Simulation summary

formula, space group, case, functional, remark, result, lab value
(100)-oriented tetragonal HfNb₂VC₄ surface, I4/mmm, t_film = 6.6 Å, GGA-PBEsol, -, surface energy 1.60 J/m², -
orthorhombic TlU₂Se₆, Immm, -, r²SCAN+rVV10, -, states at Fermi level with spin-orbit coupling 0.21 per eV per atom, -
tetragonal BeAgAuSiS₄, I-4, -, EV93, -, mean electronic relative permittivity 6.618; long-wavelength refractive index (mean over directions) 2.572; birefringence (extraordinary less ordinary index) -0.093, -
triclinic C₁₄H₈Cl₂, P-1, -, r²SCAN+rVV10, -, elastic constant (C24) 0.4 GPa; elastic constant (C25) 1.1 GPa; elastic constant (C26) -0.6 GPa; elastic constant (C34) 0.8 GPa; elastic constant (C35) -3.4 GPa; elastic constant (C36) 0.8 GPa, -
Na4VS4, I-42m, -, r²SCAN+rVV10, -, net magnetic moment 0.00 μB per atom, -
Sc2Cu2In, P4/mbm, "(100) surface, 14.3 Å film", DFT-LDA, doubtful: it includes the strain energy of another functional's geometry, surface energy 1.72 J/m², -
GaAlS3, Cc, electrons, r²SCAN with spin–orbit coupling, -, highest power factor over relaxation time (300 K) 21 ×10¹⁰ W/(m K² s); highest power factor over relaxation time (600 K) 44 ×10¹⁰ W/(m K² s); highest power factor over relaxation time (900 K) 58 ×10¹⁰ W/(m K² s), -
monoclinic Rb₂PaNp₂Se₆, C2/m, -, r²SCAN+rVV10, -, "sizes of spin moments (with spin-orbit coupling, Pa) 0.94 μB; sizes of spin moments (with spin-orbit coupling, Np) 3.57 μB; net spin moment (with spin-orbit coupling) 8.68 μB per formula unit", -
rhombohedral Na₃LiU₃Se₈, R-3m, -, HSE, -, calculated least direct gap 2.21 eV, -
monoclinic Ca₂Ta₂VO₈, C2/c, -, r²SCAN+U, -, distance to the next valence band of its spin 0.00 eV, -
orthorhombic HfCoSi, Cmcm, -, r²SCAN, -, interband ε2 (0.5 eV) 29; interband ε2 (0.75 eV) 37; interband ε2 (1 eV) 29; interband ε2 (1.25 eV) 25; interband ε2 (1.5 eV) 23; interband ε2 (2 eV) 18, -
GeTe(11-20) [R3m]/YF₃(010) [Pnma] interface, -, -, r²SCAN+rVV10 with HSE06 band edges, -, valence offset (film less substrate) 6.13 eV; conduction offset (film less substrate) -3.48 eV, -
Ba2SnGe, P21/m, -, r²SCAN, -, formation energy -0.77 eV per atom, -
Bi2CuTaO6, P21/c, -, HSE, -, calculated band gap 2.71 eV, -
hexagonal Tb₃WO₆(BO₃), P6₃, -, r²SCAN, -, vibrational free energy (50 K) 76 meV/atom; vibrational free energy (100 K) 74 meV/atom; vibrational free energy (200 K) 65 meV/atom; vibrational free energy (298 K) 48 meV/atom; vibrational free energy (600 K) -37 meV/atom; vibrational free energy (1000 K) -203 meV/atom, -
cubic Na₇LiCa₈As₈, F-43m, -, HSE, -, net magnetic moment 0.00 μB per atom, -
cubic VFeIrGa, F-43m, -, r²SCAN, -, interband ε2 (3 eV) 19; interband ε2 (5 eV) 12, -
orthorhombic Y₂Pd₂Cu, Immm, -, r²SCAN, -, states at the Fermi level 0.49 per eV per atom, -
monoclinic Np₂BrCl₅, Pm, -, r²SCAN+rVV10 shifted to the HSE06 gap, -, refractive index at 589 nm (at 3° from a) 1.96; refractive index at 589 nm (nearly perpendicular to the ab plane) 1.97; refractive index at 589 nm (along b) 2.02, -
pseudobrookite cobalt dititanate, -, -, r²SCAN+U, -, nearest neighbours (Ti–O) 1.81 Å; nearest neighbours (Co–O) 1.98 Å, -
phenacite-type dilithium molybdate, -, -, RPBE, -, volume 14.8 Å³ per atom, "volume = 13.49 Å³/atom (150 K, diffraction)"
orthorhombic Cs₂Ca₂H₂Cl₃F, Cmcm, -, r²SCAN+SOC, -, calculated band gap 4.00 eV, -
tetragonal Ca₃BN₃, P4/mmm, -, r²SCAN, -, electron mass (in the ab plane) 0.51 m_e; electron mass (along c) 0.31 m_e, -
SnGe2ZnO4, Pm, -, DFT-LDA, -, volume 15.0 Å³ per atom, -